{"formula": "SrZn13 (NaZn13 type (D2_3), Fm-3c, Z = 8)", "source": "lab-measured", "conventional cell volume [Å³]": 1820}
{"formula": "NaAsS2 (P21/c, Z = 4, diffraction)", "source": "lab-measured", "conventional cell volume [Å³]": 368}
{"formula": "NaMgF3 (Pnma, Z = 4, 125 K, diffraction)", "source": "lab-measured", "conventional cell volume [Å³]": 223}
{"formula": "Sc2MnB2Rh5 (P4/mbm, 20 atoms per cell)", "source": "lab-measured", "conventional cell volume [Å³]": 269}
{"formula": "C (graphite, P63/mmc, 4 atoms per cell)", "source": "lab-measured", "conventional cell volume [Å³]": 35}
{"formula": "(NH4)2SeBr6 (K2PtCl6 type, Fm-3m, Z = 4)", "source": "lab-measured", "conventional cell volume [Å³]": 1140}
{"formula": "NpSn3 (Pm-3m, 4 atoms per cell, diffraction)", "source": "lab-measured", "conventional cell volume [Å³]": 99}
{"formula": "PbSe (cF8, Fm-3m, 8 atoms per cell)", "source": "lab-measured", "conventional cell volume [Å³]": 229}